{"compound": "TiMoB4", "space_group": "P6/mmm", "system": "compare: mixture", "method": "RPBE against the same mixture", "RPBE formation energy with respect to the mixture of competing phases [meV/atom]": 64}
{"compound": "ceria (CeO2)", "space_group": "Fm-3m", "method": "r²SCAN", "volume per atom [Å3/atom]": 13, "experiment": "volume = 13.19 Å³/atom (295 K, diffraction)"}
{"compound": "wurtzite BN", "system": "(10-10) plane strained biaxially by -2%", "method": "PBEsol", "volume per atom [Å3/atom]": 6, "experiment": "unstrained BN (F-43m): volume = 5.91 Å³/atom (diffraction)"}
{"compound": "Rb2ThF6", "space_group": "P-62m", "method": "r²SCAN", "ΔEf [eV per atom]": -3.9}